Simulation summary

SnSe, doped with 10^20.37 cm⁻³ Ag, grown at 670 °C with anion share 1 by VASP (PBEsol with hybrid band edges) => log10 of the p-type carrier density in 1/cm³ 20.17, acceptor depth 0.00916 eV, log10 of the compensating charge concentration in cm⁻³ 19.01, supersaturation expressed as a chemical potential difference 0.176 eV
K2InBi (C2/c) by r2SCAN meta-GGA => ΔHf -0.4 eV atom⁻¹
wurtzite indium nitride (P6_3mc) by PET-MAD-S 1.6 (machine-learned potential) => cell volume per atom 16 Å³/atom; vs measured: volume 15.39 Å³/atom (diffraction)
ScTc2 (Fd-3m) by linear response in LDA => maximum Stoner factor 0.46
Lu3Co8Zn (R-3m) by r2SCAN meta-GGA (remark: the magnetic order is undecided) => net spin moment 0.0 μB/atom
Cs2MgBr4 (Fd-3m) by r2SCAN meta-GGA => net spin moment 0.0 μB/atom
Li3IrPd2 (P-6m2) by GGA-PBEsol => e-ph-limited resistivity at 300 K, minimised over current direction 3.59 μΩ cm, maximum-to-minimum directional resistivity ratio 32.85, phonon-limited electrical resistivity at 77 K from the Ziman formula 0.91 μΩ cm, phonon-limited TCR at 300 K 0.36 % per K, τ_Drude(300 K) 22.4 fs, unscreened plasma energy ħω_p calculated with the PBEsol functional 6.42 eV
LaRhB (P2_13) by r2SCAN meta-GGA => density ρ 7.85 g/cm³, energy of cohesion 5.74 eV atom⁻¹, Fermi-level density of states 0.85 per eV per atom
In2AlN3 (P-3m1), ε_[0001] = +1.2%, uniaxial by PET-MAD-S 1.6 (machine-learned potential) => cell volume per atom 11 Å³/atom
RbMg2IO6 (P-31m) by GGA-PBE => cell volume per atom 18 Å³/atom
TiZrPTe2 (C2/m), 2D form, 2 monolayers by PBE+D3(BJ) => E_vac − EF 4.9 eV
NaCl-type mercury selenide by r2SCAN+rVV10 => ΔHf -0.1 eV atom⁻¹; vs measured: HgSe (sphalerite, F-43m): formation enthalpy -58.6 kJ/mol
Sr3In2P4 (Pnnm), start: r²SCAN by G0W0@r2SCAN => smallest direct quasiparticle gap from G0W0 on top of r2SCAN 1.52 eV, difference between the direct and fundamental band gaps (G0W0 from r2SCAN) 0.00 eV
Li5HgTl (R3m) by r2SCAN meta-GGA => density ρ 5.84 g/cm³, signed distance to the hull of all other phases (positive above) 4 meV/atom, energy of cohesion 1.77 eV atom⁻¹, Fermi-level density of states 0.36 per eV per atom
NaF2 (C2/m) by r2SCAN+rVV10 => ΔHf -2.0 eV atom⁻¹
Rb2LiAgPo2 (P-4m2) by r2SCAN+rVV10 => ΔHf -0.8 eV atom⁻¹
AlNiBN (P4/nmm) by MACE-MPA-0 (machine-learned potential) => lowest optical-branch frequency at the BZ center (negative for an imaginary mode) -339.9 cm^-1
SmTl3 (Pm-3m) by GGA-PBE => density ρ 11.37 g/cm³, signed distance to the hull of all other phases (positive above) -42 meV/atom, Fermi-level density of states 0.51 per eV per atom
SrB2O3F2 (P2_1/c) by r2SCAN meta-GGA => theoretical band-gap energy 8.0 eV
Cs3TlICl5 (F-43m) by r2SCAN meta-GGA => density ρ 3.71 g/cm³, energy of cohesion 2.83 eV atom⁻¹
Hf3Ni2Os3B2 (Pbam) by r2SCAN meta-GGA => cell volume per atom 14 Å³/atom
BaCoMnGe2 (Fdd2) by SevenNet-0 (machine-learned potential) (remark: without LO-TO splitting) => highest-frequency Γ mode without LO–TO splitting 241 cm^-1
K4TeS2 (R-3m) by r2SCAN+rVV10 => ΔHf -1.1 eV atom⁻¹
HfSnS2Se2 (P2/m), 2D form, 2 monolayers by PBE+D3(BJ) => cleavage energy 0.4 J/m^2
SC16 gallium arsenide, (1 1 0) surface plane, 4.9-Å-thick slab by HSE06 hybrid DFT (remark: doubtful: the cells may differ in a second way, such as a distortion that only some of them made, so their differences needn't come from the stated change) => theoretical minimum direct band gap 1.329 eV; vs measured: bulk GaAs (cubic, F-43m): band gap 1.4 eV (298 K)
Al4As3N (P-43m) by PET-OMAD-S (machine-learned potential) => polycrystalline P-wave velocity 6.237 km/s, transverse sound velocity vt of the polycrystalline aggregate 3.404 km/s, θD^el 423.7 K
gold(I) sulfide (Pn-3m), +2% (001) biaxial strain by GGA-PBEsol => lowest optical-branch frequency at the BZ center (negative for an imaginary mode) 16.72 cm^-1
NaMnTiI7 (Cmc2_1) by GGA-PBE => net spin moment 0.0 μB/atom
antifluorite potassium oxide by r2SCAN with independent particles and HSE06's gap, at 589 nm => Δn at 589 nm (for hν < direct Eg) 0.000, sub-direct-gap refractive index n(589 nm) 1.75
Lu (P63/mmc) by PET-OMAD-S (machine-learned potential) (remark: without LO-TO splitting) => highest-frequency Γ mode without LO–TO splitting 112 cm^-1
lutetium monotelluride (P6_3/mmc) by r2SCAN meta-GGA => ρph(300 K) along the best-conducting direction (r2SCAN) 39.79 μΩ cm, maximum-to-minimum directional resistivity ratio from the r²SCAN functional 1.56, r2SCAN electron-phonon resistivity at 77 K in the Ziman approximation 11.42 μΩ cm, phonon-limited (1/ρ)(dρ/dT) at T = 300 K from r2SCAN 0.34 % per K, Drude mean free time of electrons at 300 K from the r2SCAN functional 7.2 fs, intraband plasma energy at the r2SCAN level 3.60 eV
Pb2GeSiO8 (C2/m) by PET-MAD-S 1.6 (machine-learned potential) => lowest optical-branch frequency at the BZ center (negative for an imaginary mode) 75.38 cm^-1